Q: What does r2SCAN+rVV10 give for intermetallic Nd3MnBi5 (space group P63/mcm, #193)?
A: The unscreened free-carrier plasma energy ħω_p is 3.34 eV, the lowest principal unscreened plasma frequency is 2.23 eV, the lowest-energy plasmon is 14.47 eV, the solar absorptance of an opaque sample is 44 %, the fraction of daylight transmitted by a 10-nm-thick film is 21 % and the spectral extent of optical hyperbolicity is 0.00 eV.

Task: estimate the r2SCAN+rVV10 result for magnesium molybdate (MgMoO4) (space group C2/c, #15).
Answer: basal spacing of the crystal 6.01 Å and minimum interatomic separation between neighbouring layers 2.85 Å

Task: estimate the r2SCAN+U result for nickel(III) phosphate (NiPO4) (space group Pna21, #33).
Answer: E above hull 197 meV atom⁻¹ and ρ 3.03 g/cc

Task: estimate the r2SCAN result for CaPtInGa (space group C2/m).
Answer: average QTAIM charge of Ca 1.40 e, average QTAIM charge of Pt -1.58 e, average QTAIM charge of In 0.09 e and average QTAIM charge of Ga 0.09 e

Q: What does EAM (force field) give for intermetallic Au3Cu (space group I4/mmm, #139)?
A: The lowest Γ-point phonon frequency excluding acoustic modes (imaginary reported as negative) is 90.49 cm⁻¹.

Task: estimate the r2SCAN+rVV10 result for Ba5Sb3F (space group I4/mcm).
Answer: B_0 30 GPa

Task: estimate the HSE06 result for Tl2TcI4Cl2 (space group C2/m, #12).
Answer: calculated energy band gap 1.6 eV

In experiments on CBr4 (C2/c) at ambient pressure, the volume is 31.88 Å³/atom (diffraction).
Q: What does r2SCAN+D3(BJ) give for monoclinic carbon tetrabromide (at 2 GPa)?
A: The volume is 26 Å³ per atom.